Calculated properties

r2SCAN meta-GGA gives ordered In<sub>0.5</sub>Al<sub>0.5</sub>P (P-4m2, #115) a volume of 23 Å³ per atom.
SevenNet-0+D3(BJ) (machine-learned potential) predicts that NaHSe (P2<sub>1</sub>/m, #11) has a volume of 18 Å³ per atom.
r2SCAN meta-GGA predicts that Ir<sub>3</sub>WTi<sub>4</sub> (I4/mmm, #139) has a volume of 15 Å³ per atom.
r2SCAN meta-GGA gives GaIr<sub>4</sub>Sc<sub>3</sub> (Pmmm, #47) a volume of 16 Å³ per atom.
r²SCAN+rVV10 predicts that GaYBa<sub>2</sub>Te<sub>5</sub> (Cmc2<sub>1</sub>, #36) has a volume of 35 Å³ per atom. Experimentally, it has a volume of 34.73 Å³/atom (153 K, diffraction).
r2SCAN meta-GGA predicts that Ga<sub>2</sub>Zn<sub>3</sub> (R-3m, #166) has a volume of 16 Å³ per atom.
r2SCAN meta-GGA gives Fe<sub>2</sub>NiAsTe<sub>2</sub> (P2<sub>1</sub>/m, #11) a volume of 23 Å³ per atom.
r2SCAN meta-GGA gives HfZnN<sub>2</sub> (I-42d, #122) (+0.8% biaxial strain in the (001) plane) a volume of 14 Å³ per atom.
PET-MAD-S 1.6 (machine-learned potential) gives Fr2PIBr4 (I4mm) a volume of 41 Å³ per atom.
r2SCAN meta-GGA gives stannite ZnCu<sub>2</sub>SiS<sub>4</sub> (I-42m, #121) a volume of 18 Å³ per atom. In the lab, ZnCu2SiS4 (Pmn21) shows a volume of 18.26 Å³/atom (296 K, diffraction).
r2SCAN meta-GGA gives Rh2ZrGa (I4/mmm) a volume of 16 Å³ per atom.
PET-OMat-S (machine-learned potential) gives CoLu (R-3m, #166) a volume of 18 Å³ per atom.
DFT (PBEsol) predicts that stannite CdCu<sub>2</sub>SiTe<sub>4</sub> has a volume of 27 Å³ per atom.
r2SCAN meta-GGA gives Ga<sub>3</sub>InCa<sub>3</sub> (C2/m, #12) a volume of 25 Å³ per atom.
r²SCAN+rVV10 predicts that RuLaSi (P4/nmm, #129) has a volume of 21 Å³ per atom. In the lab, RuLaSi (P4/nmm) shows a volume of 20.92 Å³/atom (diffraction).
r2SCAN meta-GGA predicts that Rh<sub>7</sub>Ag (R-3m, #166) has a volume of 14 Å³ per atom.
r2SCAN meta-GGA predicts that Pt<sub>6</sub>Co<sub>3</sub>La<sub>14</sub> (P3m1, #156) has a volume of 28 Å³ per atom.
r2SCAN meta-GGA predicts that Ga<sub>2</sub>AuLiSe<sub>4</sub> (I-4, #82) has a volume of 24 Å³ per atom.
r2SCAN meta-GGA gives In<sub>6</sub>GaSb<sub>2</sub>As<sub>5</sub> (R3m, #160) a volume of 30 Å³ per atom.
DFT (PBEsol) gives Fe6AlGe (P-6m2) (no spin) a volume of 11 Å³ per atom.
r²SCAN+rVV10 predicts that ordered In<sub>2.5</sub>Al<sub>0.5</sub>Cl<sub>4</sub> (F-43m, #216) has a volume of 34 Å³ per atom.
r²SCAN+rVV10 gives Ag2Ta2Se5 (P-1) a volume of 22 Å³ per atom.
DFT (PBEsol) gives VTiGe<sub>2</sub> (Pmm2, #25) a volume of 15 Å³ per atom.
r2SCAN meta-GGA gives NiAgF<sub>4</sub> (I4<sub>1</sub>md, #109) a volume of 13 Å³ per atom.
DFT (PBEsol) gives GaTi<sub>2</sub>Sc<sub>2</sub>Ge (P4/nmm, #129) (2 + 2 superlattice) a volume of 18 Å³ per atom.
r2SCAN meta-GGA gives In<sub>2</sub>Ba<sub>3</sub>Ge<sub>4</sub> (C2/m, #12) a volume of 30 Å³ per atom.
r2SCAN meta-GGA predicts that Mo2O5 (I-4) has a volume of 13 Å³ per atom.
r2SCAN meta-GGA predicts that Sn<sub>2</sub>IrBaGe (I4mm, #107) has a volume of 25 Å³ per atom.
r²SCAN+U predicts that Ba3MnSb2O6 (P-3m1) has a volume of 18 Å³ per atom.
r2SCAN meta-GGA gives Pt<sub>2</sub>Ni<sub>3</sub>B<sub>2</sub> (C2/m, #12) a volume of 10 Å³ per atom.
r2SCAN meta-GGA gives a chemically disordered alloy of SrW<sub>0.75</sub>Mo<sub>0.25</sub>O<sub>4</sub> (I4<sub>1</sub>/a, #88) a volume of 15 Å³ per atom.
DFT (PBEsol) predicts that Ga<sub>2</sub>ZrLuLa (I-4m2, #119) (at 4 GPa) has a volume of 23 Å³ per atom.